Computed values

With HSE06@PBE, we obtain for MgZnO2 [P4/mmm] (+2.4% biaxial strain in the (001) plane, other dimensions held) a computed minimum direct band gap of 4.119 eV. In experiments on MgZnO2 (alloy, P63mc), the band gap is 4.5 eV (film).
Calculations on La₂ScAlO₆ (lanthanum scandium aluminum oxide) [R3̄] (+1% uniaxial deformation along [11̄00]) with HSE03 yield a computed minimum direct band gap of 5.339 eV.
With HSE06@PBE, we obtain for cubic aluminum monophosphide a computed minimum direct band gap of 4.150 eV. Experiment gives it a smallest direct gap of 3.62 eV (zincblende, 298 K).
With HSE06@PBE, we obtain for AlBNP [P3m1] (-1% uniaxial deformation along [112̄0]) a computed minimum direct band gap of 2.118 eV.
Calculations on ScAl₃N₄ (scandium aluminum nitride) [P3m1] with GW (G0W0 from PBE) yield a computed minimum direct band gap of 4.462 eV.
With HSE06@PBE, we obtain for hexagonal lanthanum sesquioxide (under 8 GPa pressure) a computed minimum direct band gap of 5.732 eV. In experiments on La2O3 (C-form, Ia-3), the optical gap is 5.6 eV (film, onset of strong absorption, UV absorption edge).
With LDA, we obtain for half-Heusler PdSbSc a computed minimum direct band gap of 1.257 eV.
With PBE0, we obtain for ScGaAlN₃ (scandium gallium aluminum nitride) [P3m1] a computed minimum direct band gap of 4.021 eV.
Calculations on RuSe2 [Pnnm] with GW (G0W0 from PBEsol) yield a computed minimum direct band gap of 1.089 eV.
Calculations on NaCl-type sodium bromide (under 2 GPa pressure) with HSE yield a computed minimum direct band gap of 5.567 eV. Experiment gives NaBr (NaCl structure, Fm-3m) at ambient pressure a band gap of 7.5 eV.
Calculations on AlN (aluminium nitride) (+1.5% uniaxial deformation along [112̄0]) with GW (G0W0 from PBE) yield a computed minimum direct band gap of 5.654 eV. Experimentally, unstrained AlN (2H, P63mc) has a band gap of 6.2 eV (300 K).
Calculations on rutile zinc(II) fluoride with PBEsol+D3 yield a computed minimum direct band gap of 3.876 eV. Experimentally, ZnF2 (P42/mnm) has a band gap of 7.0 eV.
With r²SCAN, we obtain for a sheet of Ge4H (with Cl for the outermost H) a computed minimum direct band gap of 0.330 eV.
Calculations on BeZn2S2Se [P3m1] (+1.5% biaxial strain in the (0001) plane) with HSE06@PBE yield a computed minimum direct band gap of 3.121 eV.
Calculations on Ge₅HfN₈ [I4̄] with HSE06@PBE yield a computed minimum direct band gap of 2.763 eV.
Calculations on an atomically thin sheet of GaInSSe (bilayer, parallel stacking, Se above a hollow site) with GLLB-SC yield a computed minimum direct band gap of 2.164 eV.
With HSE06@PBE, we obtain for GaBNP [P3m1] (+3.6% biaxial strain in the (0001) plane) a computed minimum direct band gap of 1.087 eV.
With GGA-PBEsol, we obtain for Cd₅S₂Te₈Zn₅ [Cm] ((100) plane strained biaxially by +2%, remaining dimensions unchanged) a computed minimum direct band gap of 0.291 eV.
Calculations on Br₆Cs₂GeSn [P4/mmm] with PBEsol0 yield a computed minimum direct band gap of 1.203 eV. In experiments on Br6Cs2GeSn (alloy, Pm-3m), the band gap is 1.9 eV (diffuse reflectance).
Calculations on K₂PtBr₄ (potassium bromoplatinite) [P4/mmm] with HSE06@PBE yield a computed minimum direct band gap of 2.780 eV.
Calculations on a (001)-oriented pyrite-type ruthenium(IV) sulfide surface (11.2 Å thick) with r²SCAN yield a computed minimum direct band gap of 1.248 eV. Measurements on bulk RuS2 (Pa-3) find a smallest direct gap of 1.85 eV.
Calculations on Ru2GeSi [P21] with PBE0+D3(BJ) (remark: doubtful: the step to a band edge, which was taken from another method's bands, may not hold here) yield a computed minimum direct band gap of 1.370 eV. When RuSi0.5Ge0.5 (alloy, P213) is measured, the band gap is 0.2 eV (electrical transport).
With PBE0@PBE, we obtain for wurtzite boron monophosphide a computed minimum direct band gap of 4.265 eV. Experiment gives BP (F-43m) a smallest direct gap of 4.25 eV (film, photo- and electroreflectance).
Calculations on K₂TaNbO₆ (potassium tantalum niobium oxide) [P4/mmm] (shear strain of +1.5% between the [110] and [001] directions) with GGA-PBE yield a computed minimum direct band gap of 1.914 eV.